FeSe (PH4I type (B10), P4/nmm, Z = 2, 43.8 at% Se) | measured | unit cell volume 78.46 Å³
Ba5Nb4O15 (P-3m1, Z = 1, 298 K, diffraction) | measured | unit cell volume 342.8 Å³
PrB6 (CaB6 type, Pm-3m, Z = 1, single crystal, X-ray diffraction) | measured | unit cell volume 70.7 Å³
H2C2SN3 (C2/c, Z = 8, 293 K, diffraction) | measured | unit cell volume 756.2 Å³
AuSn (NiAs type, P63/mmc, 4 atoms per cell) | measured | unit cell volume 88.84 Å³
SrHg2 (P6/mmm, 3 atoms per cell, diffraction) | measured | unit cell volume 81.4 Å³
ThFe2Ge2 (I4/mmm, 10 atoms per cell, X-ray powder diffraction) | measured | unit cell volume 171.7 Å³
CrHO2 (R3m, hexagonal axes, Z = 3, diffraction) | measured | unit cell volume 104 Å³
Nd2Hf2O7 (pyrochlore, Fd-3m, Z = 8) | measured | unit cell volume 1207 Å³
CeIn3 (Pm-3m, 4 atoms per cell) | measured | unit cell volume 103 Å³
Ca3SiO (Pnma, Z = 4, diffraction) | measured | unit cell volume 419.5 Å³
NiCoMnGa (F-43m, 16 atoms per cell, powder X-ray diffraction) | measured | unit cell volume 195.4 Å³
Sc2SiIr5B2 (P4/mbm, 20 atoms per cell, X-ray diffraction) | measured | unit cell volume 261.3 Å³
MgMn6Sn6 (P6/mmm, Z = 1, powder, X-ray diffraction) | measured | unit cell volume 238.1 Å³
Na2La2Ti3O10 (I4/mmm, Z = 2, powder XRD) | measured | unit cell volume 420 Å³
GdRh5 (CaZn5 type, P6/mmm, Z = 1, low-temperature form, X-ray diffraction) | measured | unit cell volume 99.6 Å³
K4CaU3O12 (B-site ordered perovskite, Im-3m, Z = 2) | measured | unit cell volume 610.4 Å³
PrCd (B2, Pm-3m, Z = 1) | measured | unit cell volume 56.05 Å³
Li2B4O7 (tetragonal, I41cd, 104 atoms per cell, single crystal) | measured | unit cell volume 924.6 Å³
AlAgSe2 (I-42d, 16 atoms per cell, diffraction) | measured | unit cell volume 381.3 Å³
FeH12C2N2Cl4 (Pccn, 84 atoms per cell, 300 K, diffraction) | measured | unit cell volume 997.5 Å³
BaZnSb2 (SrZnBi2 type, I4/mmm, Z = 4, single crystal, X-ray diffraction) | measured | unit cell volume 484.4 Å³
Ba4In2Te2Se5 (P4/mbm, 26 atoms per cell, X-ray diffraction at room temperature) | measured | unit cell volume 836.5 Å³
ZrH2 (tetragonal, I4/mmm, Z = 2) | measured | unit cell volume 55.13 Å³
BiSe (P-3m1, 12 atoms per cell, powder X-ray diffraction) | measured | unit cell volume 348.3 Å³
CeInS2O (P4/nmm, 10 atoms per cell, 300 K, diffraction) | measured | unit cell volume 201.4 Å³
Ba2TiGe2O8 (Cmm2, Z = 4, diffraction) | measured | unit cell volume 812 Å³
Na2B2S5 (Pnma, Z = 4, diffraction) | measured | unit cell volume 772.1 Å³
EuNi12B6 (SrNi12B6 type, R-3m, hexagonal axes, 57 atoms per cell, X-ray diffraction) | measured | unit cell volume 585.2 Å³
H11C6NO2 (P21/c, Z = 4, 150 K, diffraction) | measured | unit cell volume 644 Å³
Sr2Cr3As2O2 (tetragonal Sr2Mn3As2O2-type, I4/mmm, 18 atoms per cell, 300 K, powder XRD Rietveld refinement) | measured | unit cell volume 302.5 Å³
CoMnVAl (Y structure, F-43m, 16 atoms per cell, powder, 300 K, XRD Rietveld refinement) | measured | unit cell volume 195.6 Å³